First-principles data

DFT (r2SCAN) run on Ca5Ge4 (C2/m) finished: mean Bader effective charge QB of Ca = 1.32 e, mean Bader effective charge QB of Ge = -1.65 e
DFT (r2SCAN) run on BaCaAu5Si2 (P4/mmm) finished: volume-normalised absorption cross-section of a small spherical particle in water over 400–700 nm = 20 μm²/μm³, volume-normalised absorption cross-section of a small spherical particle in water over 700–1350 nm = 6.4 μm²/μm³
DFT (r2SCAN) run on Ti2NbFe3 (P4/mmm, no. 123) finished: volume-normalised absorption cross-section of a small spherical particle in water over 400–700 nm = 11 μm²/μm³, volume-normalised absorption cross-section of a small spherical particle in water over 700–1350 nm = 5.4 μm²/μm³
DFT (r2SCAN) run on CaPd3In2 (P63/mmc, no. 194) finished: B0 = 91 GPa
DFT (r2SCAN) run on CuS3Br (Pmna) finished: magnitude of the Br quadrupole coupling constant = 166 MHz, highest zero-field quadrupole resonance frequency of the Br nuclei = 83.4 MHz
DFT (r2SCAN) run on inverse spinel zinc orthostannate (Imma, no. 74) finished: high-frequency dielectric constant ε∞ (r2SCAN) = 4.07; vs observed: Zn2SnO4 (Fd-3m): electronic permittivity 4.13 (film, optical reflectance)
r2SCAN shifted to the HSE06 gap run on PbZrS3 (Pnma, no. 62) finished: long-wavelength index of refraction = 2.84, clamped-ion dielectric permittivity ε(∞) = 8.07, RI at 589 nm = 3.20, long-wavelength refractive-index anisotropy = 0.117, birefringence at 589 nm = 0.187, E_onset (direct absorption, α = 1/μm) = 2.30 eV
DFT (r2SCAN) run on Fe5Ir (P-3m1, no. 164) finished: ρ = 10.55 g/cm^3, formation energy ΔEcp relative to the most competing phases = 1 meV/atom, atomization energy per atom = 5.19 eV per atom, total density of states (TDOS) at EF = 0.53 per eV per atom
DFT (r2SCAN) run on La2Pd2SiP (P-6m2, no. 187) finished: ε1 at 633 nm = 0.94, imaginary part of the dielectric function at 633 nm = 13
DFT (r2SCAN) run on Sr2Au4ZnSi3 (P-4m2, no. 115) finished: elastic tensor component C11 = 149 GPa, elastic tensor component C12 = 44.6 GPa, elastic tensor component C13 = 77.6 GPa, elastic tensor component C33 = 133 GPa, elastic tensor component C44 = 42.5 GPa, elastic tensor component C66 = 24.7 GPa
DFT (r2SCAN) run on Ce5Cm3N8 (R-3m, no. 166) finished: total magnetization = 0.00 μB per formula unit
DFT (r2SCAN) run on β-molybdenum diboride finished: phonon energy at 50% accumulation of the 77 K electrical resistivity = 26 meV
DFT (r2SCAN) run on zirconium silicon sulfide (P4/nmm, no. 129) finished: V/N = 17 Å3/atom; vs observed: volume 16.86 Å³/atom (diffraction)
DFT (r2SCAN) run on Mg6Ge2Si (Immm, no. 71), 600 K finished: frequency ω at which the normalized cumulative κL of 100 nm grains reaches 50% = 95 cm^-1, frequency ω at which the normalized cumulative κL of 100 nm grains reaches 90% = 223 cm^-1
DFT (r2SCAN) run on Hf2Zr (I4/mmm, no. 139) finished: mean Hf Bader volume = 23.2 Å³, mean Zr Bader volume = 21.4 Å³
r2SCAN+U+rVV10 run on NaTlNiCl6 (P-31c, no. 163) finished: μ_0M_s = 0.11 T
HSE06 + spin-orbit coupling run on AgCuGeSe3 (Cc), electrons finished: Seebeck coefficient at 900 K and a carrier concentration of 1e+18 cm⁻³ = -179 μV/K, Seebeck coefficient at 900 K and a carrier concentration of 1e+19 cm⁻³ = -182 μV/K, Seebeck coefficient at 900 K and a carrier concentration of 1e+20 cm⁻³ = -114 μV/K
r2SCAN+rVV10 run on a-In-Sn-Si-O (cation ratio In:Sn:Si = 49:39:12) (remark: a learned potential made the glass; this method failed its lab check; its conductivities tend to be low) finished: Allen-Feldman thermal conductivity at 300 K = 0.735 W/(m·K), thermal diffusivity at 300 K = 0.307 mm²/s
HSE06+D3 run on cubic rubidium borohydride (F-43m, no. 216) finished: elastic stiffness coefficient c33 = 40.3 GPa, elastic stiffness coefficient c44 = 5.4 GPa, elastic stiffness coefficient c66 = 5.4 GPa
DFT (r2SCAN) run on filled beta-manganese Mo3Co2N(100) surface, terminated by Mo over Co finished: work function φ = 4.3 eV
DFT (r2SCAN) run on Au3GaAl2 (P21/m, no. 11) finished: wavelength at the reflectance minimum = 620 nm, R at the reflectance dip = 62 %
DFT (r2SCAN) run on HfZrSnC (P-3m1, no. 164) finished: calculated bandgap energy = 0.0 eV
DFT (r2SCAN) run on La2Ni4PdAs3 (P-4m2, no. 115) finished: interband part of Im ε(ω) at a photon energy of 0.5 eV = 50, interband part of Im ε(ω) at a photon energy of 0.75 eV = 24, interband part of Im ε(ω) at a photon energy of 1 eV = 21, interband part of Im ε(ω) at a photon energy of 1.25 eV = 20, interband part of Im ε(ω) at a photon energy of 1.5 eV = 26, interband part of Im ε(ω) at a photon energy of 2 eV = 15
DFT (r2SCAN) run on SrCu2(SeO3)2Cl2 (P21, no. 4) finished: band gap pressure coefficient = -4.9 meV/GPa, calculated dE_g/d ln V = 0.23 eV, calculated volume deformation potential of the minimum direct band gap = -1.34 eV, logarithmic volume derivative of the magnetic moment = 0.07, bulk modulus = 45.8 GPa
r2SCAN+rVV10 with HSE06 band edges run on cubic CdS(110) on cubic Bi2Sn2O7(110) finished: band offset VBM(CdS) − VBM(Bi2Sn2O7) = 0.959 eV
DFT (r2SCAN) run on Sr2Pd3AuSi4 (P-4m2, no. 115) finished: ρλ along the worst axis = 16.0 ×10⁻¹⁶ Ω m²
MACE-MPA-0+D3(BJ) (machine-learned potential) run on AgGa4AlSe8 (P-42m, no. 111) finished: elastic stiffness coefficient c44 = 22.16 GPa, Hill-averaged Poisson ratio = 0.301, longitudinal acoustic velocity (polycrystalline average) = 3.585 km s⁻¹, shear sound speed (polycrystalline) = 1.912 km s⁻¹, Debye temperature from elastic wave velocities = 219.8 K
r2SCAN+rVV10 on a learned potential's paths run on 2H-niobium disulfide, V_S migration, ion charge: -2, path: the easiest finished: E_mig = 0.94 eV
r2SCAN+U run on Mn2PaTaO8 (Imm2, no. 44) finished: ΔHf = -2.7 eV per atom
r2SCAN shifted to the HSE06 gap run on K2NaBrF2 (P4/mmm, no. 123) finished: no(589 nm) = 1.54, RI at 589 nm (along c) = 1.55
r2SCAN+rVV10 run on RbPbAsCl6 (P312, no. 149) finished: V/N = 32 Å3/atom
DFT (r2SCAN) run on Ti3Ni4Al2 (P-3m1) finished: shear modulus = 57.1 GPa, E-modulus = 154 GPa, Poisson ratio = 0.35, ρ = 6.16 g/cm^3, bulk modulus = 165 GPa, elastic anisotropy index Aᵁ = 2.8